When Y (hcp, P63/mmc) is measured, the bulk modulus is 40 GPa (equation of state fit). DFT (r2SCAN) predicts that Sm-type Y has a logarithmic volume derivative of the magnetic moment of 0.42 and a bulk modulus of elasticity of 40.9 GPa.
DFT (r2SCAN) gives monoclinic Ti5VC4 (C2/m) an EFG tensor eigenvalue V_zz for V of -3.22 ×10²¹ V/m², a η of the EFG at V of 0.00, an absolute value of eQV_zz/h at the vanadium nucleus of 4.05 MHz and a highest NQR transition frequency for V of 0.869 MHz.
r²SCAN+rVV10 gives monoclinic NiPtTe4 (P2/m) an elastic constant C11 of 54.4 GPa, an elastic constant C12 of 29.5 GPa, an elastic constant C13 of 31.3 GPa, an elastic constant C22 of 150 GPa, an elastic constant C23 of 46.6 GPa and an elastic constant C33 of 157 GPa.
r²SCAN+rVV10 gives triclinic TlHg2Cl4 (P1) a VBM-referenced center of mass of the occupied Cl 3p partial DOS of -2.18 eV.
DFT (r2SCAN) gives trigonal ZnTa2O6 (P321) (at 300 K) a frequency below which phonons contribute 50% of κ_L in 100 nm grains of 70 cm^-1 and a frequency below which phonons contribute 90% of κ_L in 100 nm grains of 236 cm^-1.
SCAN predicts that hexagonal BaHgPb (P6_3/mmc) has a density of states within about 0.2 eV of the Fermi energy of 0.119 states/eV per atom.
DFT (r2SCAN) predicts that tetragonal Y2Ir4AlSn3 (P-4m2) has a density of states at the Fermi level of 0.62 per eV per atom.
r²SCAN+rVV10 predicts that Ge2AsTe6 (C2/c) has a theoretical VBM–CBM gap of 0.00 eV.
r²SCAN+rVV10 predicts that trigonal InSi2AsSe6 (P-31c) has a magnetic moment per atom of 0.00 μ_B/atom.
r²SCAN+rVV10 predicts that Bi6GeTe10 (R-3m) has a Te 5s electron count per atom (filled states) of 1.9, a VBM-referenced center of mass of the occupied Te 5s partial DOS of -10.84 eV, a Te 5p electron count per atom (filled states) of 4.3 and a VBM-referenced center of mass of the occupied Te 5p partial DOS of -2.35 eV.
Measurements on Ge0.75Sn0.25S (Pnma) find a band gap of 1.4 eV (nanostructure, diffuse reflectance) and a smallest direct gap of 1.43 eV (nanostructure, diffuse reflectance). hybrid DFT (HSE06) predicts that a configurationally random alloy of GexSn1−xS (x = 0.75) (Pnma) has a theoretical E_g (with SOC) of 1.65 eV, a theoretical minimum direct band gap of 1.79 eV and a theoretical E_g bowing factor of 0.35 eV.
hybrid DFT (HSE06) predicts that trigonal LaAgCdP2 (P3m1) has a theoretical minimum direct band gap of 1.544 eV.
r²SCAN with HSE06 band edges gives S_N in monoclinic Sr5Ge2N6 (C2/c) (site 8f at 0.22 0.07 0.44, in equilibrium with the phases into which the crystal would decompose) a defect formation energy ΔH_D,q (q = -1, E_F = E_V) of 4.59 eV.
hybrid DFT (HSE06) gives orthorhombic Li2Si2O5 (Ccc2) a theoretical minimum direct band gap of 7.24 eV and a theoretical E_g (with SOC) of 7.13 eV.
r²SCAN+rVV10 gives tetragonal Na2CuSnSe4 (I-4) a ΔE_hull of 57 meV/atom, a cohesive energy E_c of 3.29 eV/atom, a D_calc of 4.44 g cm⁻³ and a formation enthalpy with spin-orbit coupling of -0.701 eV/atom.
DFT (r2SCAN) gives the (111) surface of TbNiB4 (I4/mmm) (remark: on (111), S next to Tb, H to Ni and Tb) a r2SCAN E_act for H2S_ads dissociation of 0.05 eV, a dissociative chemisorption energy of H2S with fragments on neighbouring sites at the r²SCAN level of -1.15 eV and a transition-state energy E_TS for dissociative adsorption of H2S (r²SCAN) of -0.692 eV.